1. Ta3GeB [No. 63]: r2SCAN formation energy -0.55 eV per atom
2. Ba3ScRuAsO4 [No. 129]: r²SCAN+rVV10 formation energy -2.66 eV per atom
3. α-Bi2Mo3O12: vdW-DF-cx formation energy -1.85 eV per atom
4. orthorhombic BiMnO3: r²SCAN+U formation energy -1.68 eV per atom
5. La2YMg2 [No. 65]: r2SCAN formation energy -0.03 eV per atom
6. CaAlSnN3 [No. 9]: HSE06 formation energy -0.77 eV per atom
7. SmPd2Al3 [P6/mmm]: r²SCANh formation energy -0.96 eV per atom
8. Pt3CuSi6 [R-3m]: BEEF-vdW formation energy -0.26 eV per atom
9. L12 TiIr3 [Pm-3m]: r2SCAN formation energy -0.79 eV per atom
10. BaAgSb [P-6m2]: vdW-DF3-opt2 formation energy -0.80 eV per atom
11. Ti2TaC [No. 11]: r2SCAN formation energy -0.48 eV per atom
12. HfNiSi [P-62m]: r2SCAN formation energy -0.84 eV per atom
13. LaZnGa3 [I4mm]: AM05 formation energy -0.54 eV per atom
14. NiAu2Si [No. 119]: r2SCAN formation energy 0.15 eV per atom
15. Y5CSe4 [No. 87]: r2SCAN formation energy -1.81 eV per atom
16. CrAlB [No. 63]: r2SCAN formation energy -0.33 eV per atom
17. CaYAsS [R3m]: r2SCAN formation energy -2.07 eV per atom
18. CuAgGaBO4 [No. 82]: r2SCAN formation energy -1.50 eV per atom
19. Nb2Te2Se [No. 12]: r2SCAN formation energy -0.69 eV per atom
20. Ba2ThCd2Sb4 [No. 12]: r²SCAN+rVV10 formation energy -0.95 eV per atom
21. Na4PdIn3O8 [C2/m]: r2SCAN formation energy -1.65 eV per atom
22. InAl2NAsP [No. 7], SL with (m, n) = (2, 2): optB88-vdW (remark: doubtful: it includes the strain energy of another functional's geometry) formation energy -0.48 eV per atom
23. Mo3VTe8 [Pmm2]: rVV10 formation energy -0.18 eV per atom
24. α-GeTe [R3m]: rVV10 formation energy -0.12 eV per atom; vs measured: formation enthalpy -49.5 kJ/mol (powder, 298 K)
25. Li2GdTmF8 [No. 82]: r2SCAN formation energy -4.05 eV per atom
26. Sr6Te5Se [No. 12]: PBEsol formation energy -1.79 eV per atom
27. Sr2Ni2In3Sn3 [C2]: r²SCAN+rVV10 formation energy -0.45 eV per atom
28. CrIrGa [P3m1]: r2SCAN formation energy -0.25 eV per atom
29. Ba2CPNBr2 [No. 8]: PBEsol formation energy -1.32 eV per atom
30. AgIrSbO6 [No. 163]: r2SCAN formation energy -0.89 eV per atom
31. MgTaAg6 [No. 123]: HSE06 formation energy 0.27 eV per atom
32. TlPbI3 [No. 63]: PBEsol formation energy -0.60 eV per atom